DFT results

With r2SCAN, we obtain for triclinic Eu$_2$FeN$_3$ in #2 a net spin moment of 2.67 μB per atom.
With HSE06 + SOC, we obtain for free carriers (electrons) in orthorhombic ordered Sb$_2$Se$_{1.5}$S$_{1.5}$ in #26 a Seebeck coefficient α for a doping density of 1e+18/cm³ at 600 K of -578 uV/K, a Seebeck coefficient α for a doping density of 1e+19/cm³ at 600 K of -381 uV/K, a Seebeck coefficient α for a doping density of 1e+20/cm³ at 600 K of -188 uV/K and a Seebeck coefficient α for a doping density of 1e+21/cm³ at 600 K of -28 uV/K.
With r2SCAN+rVV10, we obtain for orthorhombic SrGdCuTe$_2$S in #63 an energy above hull (E$_{hull}$) of 27 meV/atom, an atomisation energy per atom of 4.64 eV atom⁻¹, a ρ of 6.25 g/cc and a ΔE$_f$ with SOC of -1.564 eV atom⁻¹.
With r2SCAN+rVV10, we obtain for rhombohedral Ba$_6$Y$_2$CoTa$_3$O$_{18}$ in #148 a formation energy of -3.30 eV atom⁻¹.
Calculations on NaLiZrSe3 in C2/m with PET-OMAD-S (machine-learned potential) yield an atomic volume of 21.8 Å³ per atom.
Calculations on monolayer arsenene on Al(110) with r2SCAN+rVV10 yield an unrelaxed work of adhesion of 0.722 J m⁻², an equilibrium interlayer distance d$_{eq}$ of 2.45 angstrom and a contact work function of 4.12 eV.
Calculations on the rhombohedral carbon dioxide (11$\bar{2}$3) surface in #167 with r2SCAN yield a surface formation energy of 0.05 J m⁻².
With r2SCAN with HSE06 band edges, we obtain for the nitrogen self-interstitial in trigonal YSc$_2$N$_3$ in #164 (remark: further charges may be stable) a no. of unpaired electrons for defect charge +3 of 0.00, a no. of unpaired electrons for defect charge +2 of 1, a no. of unpaired electrons for defect charge +1 of 2, a no. of unpaired electrons for defect charge 0 of 1 and a no. of unpaired electrons for defect charge -1 of 0.00.
Calculations on trigonal CsSrGaF$_6$ in #149 with r2SCAN yield a magnitude of e²qQ/h at the Sr site of 69.1 MHz, a max. NQR freq. (Sr) of 11.5 MHz, a V$_{zz}$(Ga) of 0.35 ×10²¹ V/m², an asymmetry parameter η of the Ga EFG tensor of 0.00, a magnitude of e²qQ/h at the Ga site of 1.45 MHz and a max. NQR freq. (Ga) of 0.725 MHz.
Calculations on Mg3BeAl8O16 in P63mc with r2SCAN yield an atomic volume of 9.1 Å³ per atom. In experiments on it, the volume is 9.17 Å³/atom (diffraction).
Calculations on cubic Ti$_3$Pt in #223 (+2% (111) biaxial strain) with PBEsol yield a frequency of the lowest Γ-point optical mode (negative values denote imaginary frequencies) of 112.0 cm^-1.
With r2SCAN+rVV10, we obtain for La2Zr2O5Te2 in I4/mmm a calculated minimum direct band gap of 1.19 eV and a calculated SOC-corrected band gap of 0.91 eV.
With r2SCAN+U, we obtain for K2MnO4 in Pnma a μ_Mn of 0.81 Bohr magnetons.
With r2SCAN+U, we obtain for BiMnFeCmO6 in P21 a total magnetic moment of 0.00 μB per formula unit.
With HISS, we obtain for tetragonal Hf$_2$Zr$_2$MnFe$_3$ in #99 (SL with (m, n) = (2, 2)) (remark: doubtful: the cell isn't fully relaxed) a net spin moment of 0.17 μB per atom.
With r2SCAN+rVV10, we obtain for Sr3AlP3 in Pnma a conduction-band effective mass along b of 0.19 m0, an electron effective mass along the a axis of 0.71 m0 and an electron effective mass along the c axis of 1.1 m0.